wurtzite MgSe [P63mc], holes / HSE06+SOC / Seebeck coefficient at 600 K (doping 1e+18 per cm³): 668 μV/K / Seebeck coefficient at 600 K (doping 1e+19 per cm³): 470 μV/K / Seebeck coefficient at 600 K (doping 1e+20 per cm³): 278 μV/K / Seebeck coefficient at 600 K (doping 1e+21 per cm³): 118 μV/K
LaZrZn4 [P6/mmm] / r²SCAN / interband ε2 (0.5 eV): 44 / interband ε2 (0.75 eV): 27 / interband ε2 (1 eV): 22 / interband ε2 (1.25 eV): 23 / interband ε2 (1.5 eV): 23 / interband ε2 (2 eV): 17
Tl2AgPaS4 [P2/m] / r2SCAN+rVV10 shifted to the HSE06 gap / theoretical onset above band gap: 0.18 eV / onset of direct absorption at 10 per μm: 2.16 eV / direct absorption at 589 nm: 8.0 per μm / efficiency of an ideal solar cell 0.5 μm thick by direct absorption: 27.0 %
CsLaO2 [P63/mmc] / HSE06 / lowest optical phonon at the zone centre (negative if imaginary): 31.96 cm⁻¹
Bi2O2(SeO4) [Ccce], N on O's site, site 16i at 0.16 0.18 0.41, in equilibrium with the phases into which the crystal would decompose / r2SCAN with HSE06 band edges (remark: further charges may be stable) / formation energy with Fermi level at valence band top (charge +3): -1.05 eV / formation energy with Fermi level at valence band top (charge +2): 0.89 eV / formation energy with Fermi level at valence band top (charge +1): 2.73 eV / formation energy with Fermi level at valence band top (charge 0): 5.23 eV / formation energy with Fermi level at valence band top (charge -1): 6.40 eV
ZrTiSe2Te2 [P3m1] / r2SCAN+rVV10 / lowest optical phonon at the zone centre (negative if imaginary): 24.75 cm⁻¹
Y2WCrC3 [Cm] / r2SCAN+SOC / magnetic anisotropy constant: 0.50 MJ/m³ / magnetic anisotropy energy: 0.31 meV per magnetic atom / spin magnetisation: 0.11 T
Bi3FeMo2O12 [C2/c] / r2SCAN+U / elastic constant (C11): 171 GPa / elastic constant (C12): 47.5 GPa / elastic constant (C13): 53.3 GPa / elastic constant (C22): 115 GPa / elastic constant (C23): 48.8 GPa / elastic constant (C33): 162 GPa
Sc9Ga3O2 [P-3m1] / r²SCAN / volume: 17.8 Å³ per atom
CaSc4Ag5 [P4/mmm] / r²SCAN / plasma frequency: 4.33 eV / rms Fermi velocity: 4.70 ×10⁵ m/s / resistivity times mean free path: 13.0 ×10⁻¹⁶ Ω m² / lowest plasma frequency: 3.27 eV / highest plasma frequency: 4.77 eV / resistivity times mean free path along best axis: 11.1 ×10⁻¹⁶ Ω m²
Rh2CoSb [I4/mmm], Rh migration by the vacancy mechanism, path: the easiest / r2SCAN on a learned potential's paths / migration barrier: 2.02 eV
CsPbBO3 [P213] / r²SCAN / elastic constant (C11): 23.0 GPa / elastic constant (C12): 14.5 GPa / elastic constant (C44): 2.1 GPa
Fr2MnTe2 [Ibam] / r2SCAN+rVV10 / mean Bader charge (Fr): 0.76 e / mean Bader charge (Mn): 0.90 e / mean Bader charge (Te): -1.21 e
Ba3(BO3)As [P63/mmc], As_O center, in the growth limit that most favours this defect / r2SCAN with HSE06 band edges / formation energy with Fermi level at valence band top (charge 0): 2.32 eV / formation energy with Fermi level at valence band top (charge -1): 3.35 eV
CsNaTiO3 [Cmcm], electrons / r2SCAN+SOC / Seebeck coefficient at 900 K (doping 1e+18 per cm³): -744 μV/K / Seebeck coefficient at 900 K (doping 1e+19 per cm³): -546 μV/K / Seebeck coefficient at 900 K (doping 1e+20 per cm³): -348 μV/K / Seebeck coefficient at 900 K (doping 1e+21 per cm³): -157 μV/K
Ca3Al3P [P21/m] / r²SCAN / resistivity times mean free path along worst axis: 186 ×10⁻¹⁶ Ω m²
Mg2Pb2S2TeSe [Pm] / HSE06+BSE / binding energy of the lowest direct exciton: 0.336 eV / energy of the lowest bright exciton: 1.917 eV / onset of strong absorption (10 per μm): 1.752 eV
Sc4Mg3Ni [P4/mmm] / r²SCAN / volume: 21.4 Å³ per atom
Ca3RhAu2 [Pnma] / r²SCAN / plasma frequency: 2.34 eV / rms Fermi velocity: 3.17 ×10⁵ m/s / resistivity times mean free path: 32.5 ×10⁻¹⁶ Ω m² / lowest plasma frequency: 2.20 eV / highest plasma frequency: 2.55 eV / resistivity times mean free path along best axis: 29.5 ×10⁻¹⁶ Ω m²
Cs2Ra2O3 [P21/c] / r2SCAN+rVV10 / energy above hull: 53 meV/atom / cohesive energy: 3.87 eV/atom / density: 6.34 g/cm³ / formation energy with spin-orbit coupling: -1.957 eV/atom
Al4VO7 [Cmcm] / r2SCAN+U / mean electron effective mass: 0.48 electron masses
NaPuMoO4(SeO4) [I-4] / r2SCAN+U / sizes of spin moments (with spin-orbit coupling, Pu): 4.28 μB / net spin moment (with spin-orbit coupling): 4.84 μB per formula unit
NH4MnAs3S6 [R3] / HSE06 / theoretical least direct gap: 2.93 eV [measured: band gap = 2.08 eV (optical absorption edge)]
La2ScTiO6 [P21/c] / HSE06 / theoretical least direct gap: 2.26 eV